Calculated properties

compound & symmetry & system & functional & remark & atomic volume [Å³/atom] & experiment \\
\hline
Sn2Hf3S8 & C2/m & - & r2SCAN meta-GGA & - & 24.9 & - \\
HgZnTe2 & P3m1 & - & GGA-PBEsol & - & 31.2 & - \\
InTl2Cl5 & C2/c & - & r2SCAN+rVV10 & - & 28.0 & - \\
stannite SnFeCu2S4 & - & - & r2SCAN meta-GGA & not the ground state & 19.7 & volume = 19.91 Å³/atom (diffraction) \\
TiO2 & Pnma & - & GGA-PBEsol & - & 9.6 & volume = 11.43 Å³/atom (diffraction) \\
YbTl2P4O12 & I-4 & - & r2SCAN meta-GGA & - & 14.9 & - \\
VO & C2/m & - & r2SCAN+U & - & 10.0 & VO (Fm-3m): volume = 8.57 Å³/atom (diffraction) \\
Rh2CoLi3O6 & C2/m & - & r2SCAN+U & - & 8.9 & - \\
ZrWSSe3 & P3m1 & - & rev-vdW-DF2 & - & 22.2 & - \\
Cu3AlCo6W2 & I4mm & - & PET-OMat-S (machine-learned potential) & - & 12.0 & - \\
W2Ta & Cmcm & - & HISS & - & 16.4 & - \\
RhCoCaO4 & Pnma & - & r2SCAN meta-GGA & - & 10.1 & - \\
Ga5N3As2 & R3m & at a pressure of 5 GPa & HISS & - & 14.6 & - \\
Sn2Ir2Sr & P4/nmm & - & DFT-LDA & - & 21.3 & - \\
BaGeAs2O8 & C2/m & - & vdW-DF2 & - & 15.2 & - \\
SnCrS2 & R-3m & parallel magnetic moments & GGA-PBEsol & - & 20.2 & - \\